r²SCAN predicts that CuAmOTe in P4/nmm, tetragonal has a site moments (Cu) of -0.04 μB, a site moments (Am) of 5.54 μB, a site moments (O) of -0.08 μB and a site moments (Te) of -0.05 μB.

r²SCAN gives the (331) zinc blende indium(III) phosphide surface (remark: may be polar) a surface energy of 0.98 J/m². Experiment gives InP (F-43m) a surface energy of 0.86 J/m² (single crystal, (110) face, indentation bend fracture).

r²SCAN gives SrSbO2Cl in Cmcm, orthorhombic (at 300 K) a median speed (heat carriers along the best direction) of 2.4 km/s and a median lifetime (heat carriers along the best direction) of 7.5 ps.

GGA-PBEsol predicts that Na2SiSeO6 in R3, rhombohedral (+2.25% biaxial strain in the (11-20) plane, other dimensions held) has a static permittivity of 8.7.

GGA-PBEsol gives K3AuSe2 in R-3c, rhombohedral a volume of 34.1 Å³ per atom. Measurements on K3AuSe2 (R-3c) find a volume of 34.49 Å³/atom (diffraction).

r²SCAN gives Sm2ReC2 in Pnma a mean Bader basin volume (Sm) of 18.3 Å³, a mean Bader basin volume (Re) of 22.1 Å³ and a mean Bader basin volume (C) of 14.7 Å³.

r²SCAN gives Tl2Ga4Te9 in P4/m, tetragonal an electronic permittivity of 12.12, a lowest optical vibration at Γ of 19 cm⁻¹ and a highest vibration at Γ, with the longitudinal shift of 229 cm⁻¹.

r²SCAN predicts that Ti interstitial migration in tetragonal stannous oxide in P4/nmm, tetragonal (+2 charge state) (remark: r2SCAN's barrier changed by +0.40 eV from the smaller supercell to the larger, so it may not be converged in the cell's size) has a migration barrier (within the (0 0 1) plane) of 2.30 eV.

r2SCAN+U gives the (01-1) BaSr3Co4O12 surface in P1, triclinic (BaSr termination above 2 O, from the bulk band edges) a surface ionization energy of 4.35 eV.

r2SCAN+U+rVV10 shifted to the HSE06 gap predicts that iron(II) hydrazinium sulfate in P-1, triclinic has an onset of direct absorption at 1 per μm of 5.65 eV, a calculated onset above band gap of 1.43 eV, an onset of direct absorption at 10 per μm of 6.28 eV, a direct absorption at 589 nm of 0.00 per μm and an efficiency of an ideal solar cell 0.5 μm thick by direct absorption of 0.0 %.

HSE predicts that Na2Ag2PaTe4 in C2/m has a calculated band gap of 1.15 eV.

r2SCAN with HSE06 band edges gives Sn on In's site in InAlN2 in Pmc21 a transition level above valence band (+1/0) of 2.48 eV and a transition level below conduction band (+1/0) of 0.03 eV.

r²SCAN gives Pt2CoAl3 in P4/mmm, tetragonal a lowest optical phonon at the zone centre (negative if imaginary) of 52.35 cm⁻¹.

r²SCAN gives BaNiZn2 in Cmcm, orthorhombic a shear modulus of 24.6 GPa, a Young's modulus of 63.5 GPa, a Poisson ratio of 0.29, a density of 6.30 g/cm³, a hydrostatic bulk modulus of 49.3 GPa and a universal anisotropy index of 0.51.

r²SCAN predicts that Na4Ga2S5 in P21/c has an elastic constant (C44) of 18.3 GPa, an elastic constant (C55) of 19.8 GPa, an elastic constant (C66) of 20.7 GPa, an elastic constant (C15) of 5.5 GPa, an elastic constant (C25) of 2.6 GPa and an elastic constant (C35) of 5.1 GPa.

r2SCAN with HSE06 band edges predicts that CoMg/amorphous ZrO2 (remark: a learned potential made the glass; doubtful) has a hole barrier of 4.33 eV.

r²SCAN gives CaAlPO in Pmc21, orthorhombic (remark: elastically unstable) an elastic constant (C44) of 42.1 GPa, an elastic constant (C55) of 27.6 GPa and an elastic constant (C66) of -13.9 GPa.

r²SCAN gives Ni2IrSb6 in P-31m, trigonal an elastic constant (C11) of 207 GPa, an elastic constant (C12) of 67.2 GPa, an elastic constant (C13) of 72.2 GPa, an elastic constant (C33) of 144 GPa, an elastic constant (C44) of 89.4 GPa and an elastic constant (C15) of 8.6 GPa.

r2SCAN+rVV10 predicts that PrRhIn4 in Pmma, orthorhombic has a volume of 22.8 Å³ per atom.

r²SCAN gives NdAg2Si2 in I4/mmm, tetragonal a plasma frequency of 4.42 eV, a rms Fermi velocity of 8.11 ×10⁵ m/s, a resistivity times mean free path of 21.1 ×10⁻¹⁶ Ω m², a lowest plasma frequency of 4.11 eV, a highest plasma frequency of 4.57 eV and a resistivity times mean free path along best axis of 20.9 ×10⁻¹⁶ Ω m².

r²SCAN gives Ti4Ru5In in P4/mmm, tetragonal an absorption of a small sphere in water (400 to 700 nm) of 6.9 μm²/μm³ and an absorption of a small sphere in water (700 to 1350 nm) of 2.0 μm²/μm³.

r2SCAN+U gives Fe4OF7 in Cmc21, orthorhombic a volume of 12.0 Å³ per atom.

WC gives cubic GeTe in Fm-3m (at 8 GPa) a volume of 23.2 Å³ per atom. In the lab, GeTe (Fm-3m) at ambient pressure shows a volume of 26.81 Å³/atom (diffraction).

r²SCAN gives ScAsTe in P4/nmm, tetragonal a colour CIELAB (L*) of 74, a colour CIELAB (a*) of -3, a colour CIELAB (b*) of 2 and a colour CIELAB (C*) of 4.

r2SCAN shifted to the HSE06 gap with spin–orbit coupling gives seligmannite PbCuAsS3 a calculated onset above band gap of 0.57 eV, an onset of direct absorption at 10 per μm of 2.41 eV, a direct absorption at 589 nm of 3.3 per μm and an efficiency of an ideal solar cell 0.5 μm thick by direct absorption of 19.3 %.

HSE06 with spin–orbit coupling predicts that SrYAuSe3 in P21/m has a undoped Seebeck coefficient (600 K) of -233 μV/K and a undoped Seebeck coefficient (900 K) of -188 μV/K.

r²SCAN gives ScMnPd14 in P4/mmm, tetragonal a quadrupole coupling size (Mn) of 0.775 MHz and a highest NQR line (Mn) of 0.233 MHz.

r²SCAN gives Ta2FeB2 in P4/mbm, tetragonal a largest atomic moment of 2.19 μB, a magnetisation of 0.00 T, a size of the spin polarisation at Fermi level of 0.00 % and a lead of parallel spins over the best other order of -50 meV per magnetic atom.

r2SCAN+rVV10 gives C26H32N2NiO2S4 in P-1, triclinic a mean Bader basin volume (N) of 11.7 Å³, a mean Bader basin volume (H) of 6.7 Å³, a mean Bader basin volume (Ni) of 13.0 Å³, a mean Bader basin volume (C) of 9.5 Å³, a mean Bader basin volume (O) of 14.9 Å³ and a mean Bader basin volume (S) of 27.0 Å³.

r²SCAN gives Ca4P6O19 in P-1 a volume of 12.9 Å³ per atom.

r2SCAN+rVV10 gives Cu3Al (100) on top of Ca4As2O (101) (remark: this method failed a lab check: work of separation) a work of separation of 1.34 J/m².

r²SCAN predicts that α-quartz-type gallium orthoarsenate has a shear modulus of 23 GPa and a Young's modulus of 57 GPa.